Simulation summary

Mn2FeS3 [I-4m2] / r2SCAN / formation energy -0.9 eV atom⁻¹
rhombohedral MoTaS$_{4}$ [#160], neutral missing S atom (site 2 of 4), 24-atom cell, μ$_{i}$ = μ$_{i}$(pure element) / rVV10 / formation energy 2.9 eV
monoclinic Bi$_{2}$AuPdBa [#11] / r2SCAN+rVV10 / absorptive part of the interband relative permittivity at 3 eV 9.9 / absorptive part of the interband relative permittivity at 5 eV 6.5
tetragonal Al$_{5}$Co$_{2}$Ta [#139], at 3 GPa / PBEsol / R at 589 nm 56.32 % / index of refraction n for 589 nm light 3.674 / Im(ñ) at 589 nm 3.435 / index of refraction n for 193 nm light 1.650 / Im(ñ) at 193 nm 2.680
monoclinic NiTeO$_{4}$ [#14], absolute temperature 600 K / r2SCAN+U / phonon frequency below which 50% of the heat is carried 93 1/cm / phonon frequency below which 90% of the heat is carried 209 1/cm
monoclinic Ba$_{5}$SiO$_{4}$Cl$_{6}$ [#15] / HSE06 / computed smallest direct band-gap energy E$_{g}$,dir 6.22 eV / computed fundamental gap including spin–orbit effects 6.23 eV
LiRuSi2O6 [R3] / r2SCAN / formation energy -2.1 eV atom⁻¹
tetragonal GaIn$_{5}$Ca [#123] / r2SCAN / N_3d(E$_{F}$) of Ca in states/(eV·Ca atom) 0.29 / N_5s(E$_{F}$) of In in states/(eV·In atom) 0.11 / N_5p(E$_{F}$) of In in states/(eV·In atom) 0.33 / N_4s(E$_{F}$) of Ga in states/(eV·Ga atom) 0.061 / N_4p(E$_{F}$) of Ga in states/(eV·Ga atom) 0.15
monoclinic Ga$_{2}$InN$_{3}$ [#9], electrons / HSE06 + SOC / thermoelectric power at 600 K and a carrier density of 1e+18 cm⁻³ -344 μV K⁻¹ / thermoelectric power at 600 K and a carrier density of 1e+19 cm⁻³ -162 μV K⁻¹ / thermoelectric power at 600 K and a carrier density of 1e+20 cm⁻³ -50 μV K⁻¹
Fm-3m TiC(100) on Pnma YCuS2(100) / r2SCAN+rVV10 / shortest interatomic distance across the interface 1.86 Å / interfacial dipole energy -0.289 eV
tetragonal RhPdBaGe$_{2}$ [#119] / HSE06 / electronic density of states near the Fermi level (within about 0.2 eV) 0.490 states/eV per atom
trigonal LaSrRbBr$_{6}$ [#163] / r2SCAN+rVV10 / energy above the convex hull 79 meV per atom / E$_{coh}$ 3.98 eV atom⁻¹ / ρ$_{calc}$ 3.60 g cm⁻³
trigonal Zr$_{2}$PtS$_{3}$Se$_{3}$ [#156] / r2SCAN+D3(BJ) / lowest q = 0 optical phonon frequency ν$_{opt}$ (minus sign if imaginary) 23.35 1/cm
LiCm5S8 [I-4] / r2SCAN / size of the spin moment μ$_{S}$ per curium atom with spin-orbit interaction included 6.52 μB / total spin magnetic moment with spin-orbit coupling 6.83 μB per formula unit
CsCl-type LaTl [Pm-3m] / PBEsol + SOC / EPC constant λ 0.47 / share of the total EPC constant due to the three lowest-frequency phonon branches 73 % / superconducting T$_{c}$ 0.23 K / superconducting critical temperature T$_{c}$ (anisotropic calculation) 0.41 K / McMillan T$_{c}$ 0.30 K / Allen–Dynes T$_{c}$ 0.30 K
cubic Sc$_{2}$Ni$_{2}$O$_{7}$ [#227], interstitial Ni / r2SCAN with HSE06 band edges (remark: further charges may be stable) / unpaired-spin count for q = +4 0.00 / unpaired-spin count for q = +2 2
Y2TeSe2 [Immm], N on Se's site / r2SCAN+rVV10 with HSE06 band edges (remark: further charges may be stable) / ε(-1/0) − E$_{v}$ 0.35 eV / E$_{c}$ − ε(-1/0) 1.78 eV
monoclinic C$_{4}$H$_{8}$Cl$_{4}$O$_{2}$Re [#15] / r2SCAN+rVV10 / 5d-projected electron count per Re site in the occupied bands 4.4 / occupied Re 5d band centre relative to the VBM -4.82 eV / 1s-projected electron count per H site in the occupied bands 0.7 / occupied H 1s band centre relative to the VBM -4.75 eV / 2p-projected electron count per C site in the occupied bands 2.9 / occupied C 2p band centre relative to the VBM -4.34 eV
AlN, defect pair of an Y dopant on an Al site and a Li dopant on an Al site / r2SCAN (remark: the host may rearrange around Li_Al–Y_Al(+1)) / ε(-1/+1) − E$_{v}$ 0.41 eV
rhombohedral RuLaBa$_{2}$O$_{6}$ [#148] / PBEsol+SOC / max. atomic spin moment m$_{s}$ 1.927 μB / maximum magnitude of the site-projected orbital moment 0.032 μB; vs expt.: RuLaBa2O6 (P-1): ordered moment = 1.96 μB (powder, for Ru, neutron diffraction)
orthorhombic Ti$_{2}$MgO$_{5}$ [#36] / r2SCAN (remark: signs depend on the cell's orientation) / piezoelectric strain constant d15 -2.0 pC/N / piezoelectric strain constant d24 -5.2 pC/N / piezoelectric strain constant d31 -5.0 pC/N / piezoelectric strain constant d32 6.9 pC/N / piezoelectric strain constant d33 -3.1 pC/N
orthorhombic CeTeSe [#71] / r2SCAN+rVV10 / computed fundamental gap including spin–orbit effects 0.00 eV
double perovskite NbTmBa$_{2}$O$_{6}$ / r2SCAN (remark: 4f levels left out) / energy above the convex hull 0.0 meV per atom / ρ$_{calc}$ 7.10 g cm⁻³
tetragonal Sn$_{2}$MnHf$_{5}$ [#140] / r2SCAN / volume 21 Å³/atom
tetragonal GaMoCo$_{2}$ [#123] / r2SCAN / net magnetic moment μ 0.0 μ_B/atom
rhombohedral InTe [#160], holes / r2SCAN + SOC (remark: The undoped crystal's own electrons and holes change the coefficient by 10 μV/K or more up to 10¹⁸ per cm³ at 900 K, and the second set's often at heavier doping and lower temperature too. Those values hang on the gap, and on giving electrons and holes the same relaxation time. r2SCAN usually makes a gap too narrow. HSE06 gives these bands a gap of 0.90 eV) / thermoelectric power at 900 K and a carrier density of 1e+18 cm⁻³ 203 μV K⁻¹ / thermoelectric power at 900 K and a carrier density of 1e+19 cm⁻³ 307 μV K⁻¹ / thermoelectric power at 900 K and a carrier density of 1e+20 cm⁻³ 144 μV K⁻¹
PuSb4O12 [Im-3] / r2SCAN+U / net magnetic moment μ 0.2 μ_B/atom
rhombohedral K$_{2}$ZnSe$_{2}$O$_{6}$ [#166] / r2SCAN / effective mass of holes in the a–b plane 4.7 m_0
chalcopyrite AlAgS$_{2}$, -1% [001] uniaxial strain / r2SCAN / strain-induced change in total energy 0.221 meV per atom / uniaxial tensile stress (negative in compression) -0.336 GPa
tetragonal ordered Sr$_{0.5}$Ca$_{0.5}$O [#123] / r2SCAN / formation energy -3.1 eV atom⁻¹
triclinic VCrO$_{3}$ [#1] / r2SCAN+U / energy above the convex hull 9 meV per atom / ρ$_{calc}$ 5.05 g cm⁻³
hexagonal TiScSi [#189] / r2SCAN / 3d-projected electron count per Sc site in the occupied bands 1.9 / occupied Sc 3d band centre relative to E$_{F}$ -1.47 eV / 3d-projected electron count per Ti site in the occupied bands 2.9 / occupied Ti 3d band centre relative to E$_{F}$ -1.33 eV / 3p-projected electron count per Si site in the occupied bands 3.4 / occupied Si 3p band centre relative to E$_{F}$ -2.53 eV